Within HSE06 hybrid DFT, the (110) surface of tetragonal perovskite strontium tantalum oxynitride (O-terminated, with Ta2N2 beneath, from the bulk band edges) is found to have a surface ionization energy of 6.0 eV.
Within r2SCAN+rVV10, the (100) surface of ordered SnTe0.2Se0.8 in #79 (terminated by a half layer of SnTe, with SnSe beneath, from the bulk band edges) is found to have a surface ionization energy of 4.4 eV.
Within r2SCAN meta-GGA, the (100) surface of Sr2CuTeO6 in I4/m (ending in 2 O over Sr2CuTeO2, from the bulk band edges) is found to have a surface ionization energy of 5.9 eV.
The (11-20) surface of RbZnP in P-6m2 (6.1 Å film) was studied in DFT-LDA, where its surface ionization energy equals 3.7 eV.
The (100) surface of Tl2PtCl5Br in #107 (13.8 Å film) was studied in HISS, where its surface ionization energy equals 8.2 eV.
The (110) surface of Al2TeSe2 in #109 (terminated by a half layer of Se, with Al beneath, from the bulk band edges) was studied in r2SCAN+rVV10, where its surface ionization energy equals 5.8 eV.
The (010) surface of Cu2SiSe3 in #9 (CuSiSe2-terminated, with CuSe beneath, from the bulk band edges) was studied in r2SCAN meta-GGA, where its surface ionization energy equals 5.0 eV.
Within MVS, the (11-20) surface of rhombohedral strontium uranate (5.8 Å film) is found to have a surface ionization energy of 4.9 eV.
Within r2SCAN+U, the (001) surface of AgNiF3 in #63 (terminated by a half layer of AgF, with F beneath, from the bulk band edges) is found to have a surface ionization energy of 7.0 eV.
Within r2SCAN meta-GGA, the (010) surface of potassium triniobate in #63 (K-terminated, with 2 O beneath, from the bulk band edges) is found to have a surface ionization energy of 6.0 eV.
The (110) surface of ordered In0.875Ga0.125P in #216 (In3GaP4-terminated, with P beneath, from the bulk band edges) was studied in HSE06 hybrid DFT, where its surface ionization energy equals 5.6 eV.
The (10-1) surface of BaSr5O6 in C2/m (ending in BaSr5O6 over BaSr5O6, from the bulk band edges) was studied in r2SCAN meta-GGA, where its surface ionization energy equals 3.8 eV.
Within HSE06 hybrid DFT, the (001) surface of post-perovskite ferric oxide in #63 (terminated by a half layer of FeO, with O beneath, from the bulk band edges) is found to have a surface ionization energy of 6.9 eV. Experiment gives Fe2O3 (hematite (alpha, corundum type), R-3c) a surface ionisation energy of 6.6 eV (film, photoelectron spectroscopy).
Within r2SCAN meta-GGA, the (211) surface of CeRu4P12 in #204 (terminated by a half layer of P, with P and CeRu2 beneath, from the bulk band edges) is found to have a surface ionization energy of 4.4 eV.
Within r2SCAN+rVV10, the (001) surface of Rb2S5 in P212121 (ending in S over RbS, from the bulk band edges) is found to have a surface ionization energy of 4.8 eV.
The (010) surface of monoclinic terbium niobate (terminated by 2 O, with Tb beneath, from the bulk band edges) was studied in HSE06 hybrid DFT (remark: 4f levels left out), where its surface ionization energy equals 8.4 eV.